When Ge on As's site in anorpiment (As2S3) (P-1) (site 2i at 0.06 0.14 0.33) is calculated with hybrid DFT (HSE06), the transition level above valence band (+1/0) is 0.22 eV, the transition level below conduction band (+1/0) is 2.42 eV, the transition level above valence band (0/-1) is 0.93 eV and the transition level below conduction band (0/-1) is 1.71 eV.

When MgMn2O3 (C2/m) is calculated with PET-OMat-S (machine-learned potential) (remark: doubtful), the highest zone-centre vibration of the computed cell is 507.2 cm⁻¹.

When hole transport in FeSi-type RuSi (P213) is calculated with HSE06 + SOC, the Seebeck coefficient at 600 K (doping 1e+18 per cm³) is 175 μV/K, the Seebeck coefficient at 600 K (doping 1e+19 per cm³) is 484 μV/K, the Seebeck coefficient at 600 K (doping 1e+20 per cm³) is 329 μV/K and the Seebeck coefficient at 600 K (doping 1e+21 per cm³) is 152 μV/K.

When RhPtIn4(001) surface (P4/mmm) (terminated by a half layer of Pt over 2 In) is calculated with DFT (r2SCAN), the work function is 4.33 eV.

We ran DFT (r2SCAN) on Na2Nb4O11 (R-3c) and found that its energy above hull is 8 meV/atom, its cohesive energy is 6.29 eV/atom and its density is 4.81 g/cm³. Experiment gives Na2Nb4O11 (C2/c) a density of 4.75 g/cm³ (directly measured density).

We ran DFT (r2SCAN) on Ni50B28W22 metallic glass (remark: a learned potential made the glass) and found that its harmonic heat capacity (100 K) is 0.153 J/(g K), its harmonic heat capacity (150 K) is 0.211 J/(g K), its harmonic heat capacity (200 K) is 0.248 J/(g K), its harmonic heat capacity (250 K) is 0.272 J/(g K), its harmonic heat capacity (300 K) is 0.289 J/(g K) and its harmonic heat capacity (400 K) is 0.309 J/(g K).

We ran DFT (r2SCAN) on MgTiPd (P4/nmm) and found that its colour CIELAB (L*) is 84, its colour CIELAB (a*) is -3, its colour CIELAB (b*) is 1 and its colour CIELAB (C*) is 3.

We ran HSE03 on Ag8Al (I4/mmm) and found that its volume is 17.4 Å³ per atom.

We ran r²SCAN+U+rVV10 on BaMnO2I (Cmcm) and found that its energy above hull is 1 meV/atom, its density is 4.93 g/cm³ and its formation energy with spin-orbit coupling is -2.310 eV/atom.

We ran r²SCAN+rVV10 with HSE06 band edges on tetragonal KInTe2(211) on cubic ScN(100) and found that its valence offset (film less substrate) is -0.20 eV and its conduction offset (film less substrate) is 0.48 eV.

We ran DFT (r2SCAN) on Sc3AlB4 (Pmmm) and found that its resistivity times mean free path along worst axis is 26.8 ×10⁻¹⁶ Ω m².

We ran r²SCAN+U on alpha-Sr2VO4 and found that its log moment slope with log volume is 0.59 and its hydrostatic bulk modulus is 129 GPa. Experimentally, it has a bulk modulus of 135 GPa (powder, Vinet fit).

When Na2TaBiO6 (R3) (under biaxial strain of -0.8% in the (0001) plane) is calculated with hybrid DFT (HSE06), the calculated smallest direct gap is 3.148 eV.

When La11Fe4Ga9 (Cmmm) is calculated with DFT (r2SCAN), the field gradient Vzz (Fe) is 1.17 ×10²¹ V/m² and the field gradient's asymmetry (Fe) is 0.46.

When ScMgNiZn (F-43m) is calculated with DFT (r2SCAN), the bulk modulus is 90 GPa.

When MgCdSTe (P3m1) (+0.5% uniaxial strain along [0001]) is calculated with DFT (PBEsol), the lowest optical phonon at the zone centre (negative if imaginary) is 38.12 cm⁻¹.

When Ca4SnTe5 (I4/mmm) is calculated with r²SCAN+rVV10, the electron effective mass is 0.19 electron masses.

We ran r²SCAN+rVV10 with HSE06 band edges on monoclinic NbAs2(20-1)/rhombohedral RbNdSe2(10-11) (remark: this method failed a lab check: a barrier's change between two metals on one substrate; 4f levels left out) and found that its electron barrier is 1.29 eV and its hole barrier is 1.22 eV.

We ran r²SCAN+rVV10 on SnSb2Te4(10-14) surface (R-3m) (terminated by a half layer of Sn over Te) and found that its outer atoms move out from slab middle (Sn) is -0.14 Å.

We ran DFT (r2SCAN) on W23Si44Bi8As2 (P4/mmm) and found that its density is 10.02 g/cm³, its energy above competing phases is 23 meV/atom, its cohesive energy is 5.61 eV/atom and its states at Fermi level is 0.16 per eV per atom.

We ran PET-OMat-S (machine-learned potential) on Nb4Ga3 (I4/mmm) and found that its elastic constant C44 is 8.61 GPa and its Poisson's ratio (Hill average) is 0.406.

We ran DFT (r2SCAN) on Ni3P (Cmcm) and found that its phonon-limited resistivity at 300 K is 11.0 μΩ cm. In experiments on Ni3P (I-4), the resistivity is 48.5 μΩ cm (293 K).

We ran SevenNet-0 (machine-learned potential) on Zr6CrAs2 (P-62m) and found that its shear modulus (Hill average) is 17.89 GPa, its Young's modulus (Hill average) is 51.09 GPa, its elastic constant C11 is 161.7 GPa, its elastic constant C12 is 115.4 GPa, its elastic constant C13 is 103.6 GPa and its elastic constant C33 is 120.2 GPa.

When vacancy-ordered double perovskite Cs2PdI6 is calculated with r²SCAN+rVV10, the formation energy is -0.94 eV per atom.

We ran DD-r²SCANH on C14H4S12 (P21) (-0.8% uniaxial deformation along [100]) and found that its calculated smallest direct gap is 2.983 eV.

When IrSi3 (P63mc) is calculated with DFT (LDA), the formation energy is 0.03 eV per atom.

We ran r²SCAN+rVV10 on Cs4AgBr2Cl (P2/m) and found that its volume is 46.6 Å³ per atom.

We ran DFT (PBEsol) on TiBr2 (P-3m1) (remark: it relaxed far from the starting structure) and found that its volume is 23.4 Å³ per atom.

When Ni2CuAl3 (Cmmm) is calculated with DFT (r2SCAN), the lowest optical phonon at the zone centre (negative if imaginary) is 86.78 cm⁻¹.

We ran r²SCAN shifted to the HSE06 gap on Ca2BiInO6 (R-3) and found that its refractive index at long wavelengths is 2.09, its electronic permittivity is 4.37, its refractive index at 589 nm is 2.21, its birefringence at long wavelengths is 0.011, its birefringence at 589 nm is 0.038 and its onset of direct absorption at 1 per μm is 2.71 eV.

When Y2CrSbO7 (Imma) (300 K) is calculated with r²SCAN+U, the lattice thermal conductivity is 3.8 W/(m K), the isotopically pure lattice thermal conductivity is 3.8 W/(m K), the lattice thermal conductivity in 100 nm grains is 2.8 W/(m K), the lattice thermal diffusivity is 1.5 mm²/s, the isochoric heat capacity is 2.60 MJ/(m³ K) and the heat capacity weighted anharmonic linewidth percent of frequency is 3.3.

We ran hybrid DFT (HSE06) on Rb2CaPbBr6 (Fm-3m) and found that its calculated band gap is 4.64 eV.